DFT results

Task: estimate the r2SCAN meta-GGA result for Pd₆ZnIn₅ in Immm.
Answer: shear modulus 34.8 GPa, Young's modulus 96.0 GPa, Poisson ratio 0.38, density 10.5 g/cm³, hydrostatic bulk modulus 135 GPa and universal anisotropy index 2.0

Task: estimate the r2SCAN meta-GGA result for W₂RuIr₅ in Amm2.
Answer: resistivity times mean free path along worst axis 13.1 ×10⁻¹⁶ Ω m²

Q: What does r2SCAN meta-GGA give for ZnPdO₃ in R3̄?
A: The shear modulus is 51.0 GPa, the Young's modulus is 140 GPa, the Poisson ratio is 0.37, the density is 6.89 g/cm³, the hydrostatic bulk modulus is 181 GPa and the universal anisotropy index is 1.9.

Task: estimate the r2SCAN meta-GGA result for TaMnCoRu in F-43m.
Answer: magnetisation 1.03 T and spin polarisation at Fermi level 46 %

Task: estimate the HSE06 hybrid DFT result for the (001) surface of Ag3CuIn4Te8 in P-4 (ending in half a plane of Te over AgIn, 2 Te, AgIn, 2 Te and CuIn, from the bulk band edges).
Answer: surface ionization energy 4.81 eV

Q: What does DFT-LDA give for inverse spinel MgIn₂S₄ in Imma?
A: The shear modulus is 28 GPa and the Young's modulus is 74 GPa.

Task: estimate the r2SCAN meta-GGA result for Ag₂HgGeS₄ in Pc.
Answer: powder d 40.7 pm/V, largest d with pump and harmonic polarised alike 71.3 pm/V and Miller ratio 0.160 pm/V

Q: What does r2SCAN meta-GGA give for Pt5Cu2Ge in Cmmm?
A: The formation energy is -0.25 eV/atom.

Q: What does r2SCAN meta-GGA give for Sc₃Ir₂In₄ in P6̄?
A: The electrons per atom (filled shells, In 5p) is 2.4 and the band centre from the Fermi level (filled shells, In 5p) is -3.01 eV.

Q: What does r2SCAN+rVV10 give for Ba₅Sb₄Te₃ in C2/m?
A: The density is 5.25 g/cm³, the energy above competing phases is 66 meV/atom, the cohesive energy is 3.93 eV/atom and the states at Fermi level is 0.09 per eV per atom.

Task: estimate the r2SCAN meta-GGA result for Ag₂Al₂SnS₆ in C2/m.
Answer: electron density of states mass 0.78 m_e, effective density of conduction states at 300 K 1.7e+19 per cm³, distance to the next conduction band 1.62 eV, hole mass 0.70 m_e, hole density of states mass 1.7 m_e and effective density of valence states at 300 K 5.8e+19 per cm³

Q: What does r2SCAN meta-GGA give for Au2HfGa in I4/mmm?
A: The mean Bader basin volume (Au) is 21.4 Å³, the mean Bader basin volume (Hf) is 13.3 Å³ and the mean Bader basin volume (Ga) is 15.2 Å³.

Q: What does r2SCAN meta-GGA give for Ca₁₄Si₁₉ in R3̄c?
A: The shear modulus is 41.9 GPa, the Young's modulus is 102 GPa, the Poisson ratio is 0.22, the density is 2.46 g/cm³, the hydrostatic bulk modulus is 61.0 GPa and the universal anisotropy index is 0.10.

Q: What does r2SCAN meta-GGA give for Ag₂HgGeTe₄ in I4̄ (biaxial ε_∥ = -0.75%, (001) plane)?
A: The lowest optical phonon at the zone centre (negative if imaginary) is 20.27 cm⁻¹.

Task: estimate the r2SCAN meta-GGA result for Ca₄PdZn₃ in Pmm2.
Answer: bulk modulus 38 GPa

Task: estimate the r2SCAN meta-GGA result for Ca₃Ga₃SbSi₂O₁₄ in P321 (remark: signs depend on the cell's orientation).
Answer: piezoelectric stress coefficient (e11) -0.32 C/m² and piezoelectric stress coefficient (e14) 1.13 C/m²

Q: What does PBE+D3 give for RuGa₂ in Fddd?
A: The formation energy is -0.45 eV/atom.
In experiments on it, the formation enthalpy is -123 kJ/mol (powder, high-temperature direct synthesis calorimetry).

Q: What does r2SCAN+rVV10 give for CaLaAgTeSe₂ in Cmcm?
A: The field gradient Vzz (La) is 5.63 ×10²¹ V/m², the field gradient's asymmetry (La) is 0.21, the quadrupole coupling size (La) is 28.0 MHz, the highest NQR line (La) is 5.98 MHz, the field gradient Vzz (Te) is -14.1 ×10²¹ V/m² and the field gradient's asymmetry (Te) is 0.34.

Task: estimate the DFT (PBEsol) result for Na4LiI5 in Immm (remark: without LO-TO splitting).
Answer: highest zone-center phonon frequency 217 cm-1

Task: estimate the r2SCAN meta-GGA result for Li2CeSbS4 in Imma.
Answer: energy above hull 57 meV/atom, cohesive energy 4.07 eV/atom, density 3.86 g/cm³ and formation energy with spin-orbit coupling -1.377 eV/atom

Task: estimate the r2SCAN+rVV10 result for Sn2TeBr2 in R-3m.
Answer: energy above hull 53 meV/atom, cohesive energy 3.04 eV/atom, density 5.27 g/cm³ and formation energy with spin-orbit coupling -0.546 eV/atom

Task: estimate the r2SCAN+rVV10 result for Ba4Bi2S in C2/m.
Answer: mean Bader basin volume (Ba) 31.9 Å³, mean Bader basin volume (Bi) 59.1 Å³ and mean Bader basin volume (S) 36.4 Å³

Q: What does r2SCAN meta-GGA give for Cu₂FeGeS₄ in Pmn2₁?
A: The distance to the next valence band of its spin is 0.00 eV.

Task: estimate the DFT (PBEsol) result for YWO₄ in Cmmm.
Answer: lowest optical phonon at the zone centre (negative if imaginary) 47.96 cm⁻¹

Q: What does G0W0+BSE give for Li7TaO6 in R3 (+1% biaxial strain in the (10-10) plane, other dimensions held)?
A: The binding energy of the lowest direct exciton is 1.918 eV, the energy of the lowest bright exciton is 5.577 eV and the refractive index at 589 nm with excitons is 1.876.

Task: estimate the r2SCAN meta-GGA result for Li₆CdIn in Amm2.
Answer: interband ε2 (0.5 eV) 73, interband ε2 (0.75 eV) 40, interband ε2 (1 eV) 44, interband ε2 (1.25 eV) 26, interband ε2 (1.5 eV) 14 and interband ε2 (2 eV) 12

Task: estimate the r2SCAN+rVV10 with HSE06 band edges result for the WTeS/PdS₂ vdW heterojunction.
Answer: electron barrier from the lower sheet into the upper -0.381 eV

Task: estimate the r2SCAN+rVV10 with HSE06 band edges result for an As monovacancy in Ga₅As₃Se₃ in Pmm2 (Wyckoff position 2g (0, 0.17, 0.76), chemical potential limit giving the lowest defect formation energy) (remark: further charges may be stable).
Answer: formation energy with Fermi level at valence band top (charge +1) 2.62 eV, formation energy with Fermi level at valence band top (charge 0) 3.14 eV, formation energy with Fermi level at valence band top (charge -1) 3.58 eV, formation energy with Fermi level at valence band top (charge -2) 4.82 eV and formation energy with Fermi level at valence band top (charge -3) 6.20 eV

Q: What does r2SCAN+DMFT at 600 K with U = 5.3 eV give for NaRh₂O₄ in Fd3̄m (u: 5.3, double counting: following, bands: r2scan, kelvin: 600)?
A: The magnetic ions' share of the states at the poorer edge of the gap by DMFT, taken as 0 if there is no gap or a wide band sets it is 0.00 %.

Q: What does r2SCAN meta-GGA give for SrCu2Ga3 in Cmcm?
A: The computed band gap is 0.00 eV.

Q: What does r2SCAN+rVV10 give for SrGa₄Te₇ in Pmn2₁?
A: The energy above hull is 52 meV/atom, the cohesive energy is 3.25 eV/atom, the density is 5.24 g/cm³ and the formation energy with spin-orbit coupling is -0.611 eV/atom.

Q: What does DFT (PBEsol) give for LaTlS2 in Imma?
A: The volume is 27.0 Å³/atom.